When BiCa2MgN [P4/mmm] is calculated with PBEsol, the volume is 20.8 A^3/atom. When hexagonal CaH2 (input structure: Cmcm, No. 63) is calculated with RPA@r²SCAN, the formation energy from the elements is -0.56 eV/atom. Experimentally, CaH2 (Pnma) has a formation enthalpy of -181 kJ/mol, or -0.627 eV/atom. We ran r2SCAN on the Sc-Bi compound Sc2Bi [I4/mmm] and found that its average imaginary part of the interband relative permittivity (800–2500 nm) is 16. When P2SbTi5 [I4/mcm] is calculated with r2SCAN, the shortest Ti–P bond length is 2.48 Å and the shortest Ti–Sb bond length is 2.80 Å. We ran r²SCAN+rVV10 on non-crystalline Si0.78Mg0.22O1.78 (remark: a learned potential made the glass) and found that its high-frequency dielectric constant ε∞ is 2.20 and its static dielectric constant is 4.45. When Nd(OH)3 [P63/m] is calculated with r2SCAN, the cV(298 K) is 0.578 J/g·K. When the Hf-Co-Zn compound Hf2Co2Zn3 [C2/m] is calculated with r2SCAN, the mean atoms-in-molecules (AIM) basin volume for Hf is 14.6 Å3, the mean atoms-in-molecules (AIM) basin volume for Co is 15.5 Å3 and the mean atoms-in-molecules (AIM) basin volume for Zn is 15.1 Å3. We ran r²SCAN+U on CoMnCrO4 (cobalt manganese chromium oxide) [Imma] and found that its energy separation to the next valence band of the same spin is 0.00 eV. We ran r²SCAN+rVV10 on a (201) slab of Br2Cl4STc2 [C2/m] and found that its workfunction is 6.26 eV. When a (211) slab of Cr [Im-3m] (top layer Cr, then Cr) is calculated with r2SCAN, the surface relaxation Δz of the outer Cr atoms (relative to the slab center, outward positive) is 0.02 Å. We ran r²SCAN+rVV10 on O5PdSe2 [C2/c] and found that its calculated energy gap is 1.24 eV. We ran r2SCAN on Cu3Pt3S8 (copper platinum sulfide) [R-3m] and found that its calculated energy gap is 0.00 eV. We ran dielectric-dependent PBE0 on Al0.9P0.1O1.6 deposited on GaN (remark: a learned potential made the glass) and found that its calculated band-gap energy of the gate insulator is 7.581 eV. When Hf3C2 [C2/m] is calculated with r²SCAN+rVV10, the calculated energy gap is 0.00 eV. We ran r²SCAN shifted to the HSE06 gap on Ba3Mg2O12SrTe2 [R3m] and found that its E_onset (direct absorption, α = 1/μm) is 4.66 eV, its calculated optical absorption onset relative to Eg is 0.61 eV, its E_onset (direct absorption, α = 10/μm) is 5.83 eV, its direct contribution to the absorption coefficient at 589 nm is 0.00 per μm and its ideal solar cell efficiency for a 0.5 μm thick absorber with direct absorption only is 0.0 %. We ran an independent-particle absorption spectrum (r²SCAN, shifted to HSE06's gap) on Nd2EuS4 (neodymium europium sulfide) [I-42d] (remark: 4f levels left out) and found that its calculated energy of the absorption threshold above the fundamental gap is 0.08 eV, its birefringence at a wavelength of 589 nm is 0.222 and its RI at 589 nm is 3.28. We ran r²SCAN+rVV10 on SrSn2O3 (strontium tin oxide) [Pcca] (remark: without LO-TO splitting) and found that its ω_max(Γ) is 560 1/cm. When the Nb-Ir compound NbIr8 [I4/mmm] is calculated with r2SCAN, the volume-normalised absorption cross-section of a small spherical particle in water over 400–700 nm is 7.4 μm²/μm³ and the volume-normalised absorption cross-section of a small spherical particle in water over 700–1350 nm is 2.8 μm²/μm³. We ran PBEsol on a (100) slab of TaTi2Si3 (tantalum titanium silicide) [P2/m] (8.4 Å thick) and found that its N(E) within ~0.2 eV of EF is 0.745 states/eV per atom. We ran LAK on BaCa2Ag3O6 (barium calcium silver oxide) [C2/m] and found that its N(E) within ~0.4 eV of EF is 0.153 states/eV per atom. We ran r2SCAN on the Y-Mg-Cu-Ga compound Y2MgCu4Ga3 [P-4m2] and found that its B0 is 92 GPa. We ran r²SCAN+rVV10 on C16H12N8S2 [P-1] and found that its effective hole mass mh parallel to [101] is 3.8 m0 and its hole mass 10° off [110] is 9.2 m0. We ran PBEsol+DMFT at 600 K with a fixed double counting, paramagnetic on Ca2CoSn5 [I-42d] (double counting: fixed, bands: pbesol, kelvin: 600) and found that its Eg (DMFT, paramagnetic) is 0.0 eV, its m*/m_DFT from DMFT is 1.13, its γ per formula unit (DMFT) is 7.2 mJ/(mol K²), its largest long-lived local moment along one axis in paramagnetic DMFT is 0.12 μ_B and its largest instantaneous local magnetic moment along one axis from DMFT is 1.35 μ_B. We ran r²SCAN+rVV10 shifted to the HSE06 gap on C11H16N6O6 [P-1] and found that its refractive index at 589 nm for light polarized at 18° to a is 1.48, its refractive index for 589 nm light polarised at an angle of 18° to the b-axis is 1.85 and its RI at 589 nm (8° from the c axis) is 1.92.